First-principles data

r2SCAN predicts that tetragonal Pt3SrAs (P4mm) has an elastic constant (C11) of 171 GPa, an elastic constant (C12) of 84.2 GPa, an elastic constant (C13) of 120 GPa, an elastic constant (C33) of 226 GPa, an elastic constant (C44) of 56.5 GPa and an elastic constant (C66) of 35.2 GPa.
Experimentally, WSe2 (P63/mmc) has a thermal conductivity of 40 W/(m K) (in the basal plane, 295 K, time-domain thermoreflectance). Boltzmann equation in r2SCAN+rVV10 gives WSe2 (R3m) (remark: relaxed again to a volume 9% larger than its try's) a share of the lattice thermal conductivity that is tunnelling between modes at 300 K by the Boltzmann equation in r2SCAN of 0.06 %, a ratio of the best direction's lattice thermal conductivity to the worst's at 300 K by the Boltzmann equation in r2SCAN of 24.95, a lattice thermal conductivity in its worst direction at 300 K by the Boltzmann equation in r2SCAN of 2.24 W/(m K), a mean width of the phonons, as a share of their frequency, at 300 K by the Boltzmann equation in r2SCAN of 0.21 % and a mean lattice thermal conductivity at 300 K by the Boltzmann equation in r2SCAN of 38.05 W/(m K).
r2SCAN+rVV10 gives monoclinic C8H10N4NiO6 (P21/c) a computed band gap of 3.4 eV.
r2SCAN gives orthorhombic Nb2ZrC3 (Immm) a resistivity times mean free path along worst axis of 12.3 ×10⁻¹⁶ Ω m².
r2SCAN gives orthorhombic Al4CuPtY2 (Amm2) a mean Bader charge (Y) of 1.60 e, a mean Bader charge (Pt) of -4.06 e, a mean Bader charge (Cu) of -2.36 e and a mean Bader charge (Al) of 0.80 e.
r2SCAN predicts that tetragonal Fe4Ti5Hf (P4/mmm) has an interband ε2 (3 eV) of 30 and an interband ε2 (5 eV) of 10.
HSE06 gives NbTiSi4 (C2/m) a lowest optical phonon at the zone centre (negative if imaginary) of 171.0 cm⁻¹.
r2SCAN gives NaAmNb4O12 (I4/mmm) a sizes of spin moments (with spin-orbit coupling, Am) of 5.51 μB and a net spin moment (with spin-orbit coupling) of 5.85 μB per formula unit.
r2SCAN with HSE06 band edges predicts that an O interstitial (O_{i}) in triclinic TaBi3O7 (P-1) (in the growth that favours it most) (remark: further charges may be stable) has a formation energy with Fermi level at valence band top (charge 0) of 2.53 eV, a formation energy with Fermi level at valence band top (charge -1) of 3.57 eV and a formation energy with Fermi level at valence band top (charge -2) of 4.60 eV.
r2SCAN gives rhombohedral OsHgSr2O6 (R3) an electron effective mass of 9.30 m_e.
r2SCAN+rVV10 predicts that the cubic CrW3 (1 1 0) surface (Fm-3m) (8.7 Å film) (remark: doubtful: it includes the strain energy of another functional's geometry) has a surface energy of 3.8 J/m2.
As measured, MoSe2 (1H monolayer, P63/mmc) has an electron mass of 0.8 m_e (monolayer, temperature dependence of Shubnikov-de Haas oscillation amplitude). r2SCAN+rVV10 gives hexagonal molybdenum diselenide (P-6m2) an electron effective mass of 0.75 m_e.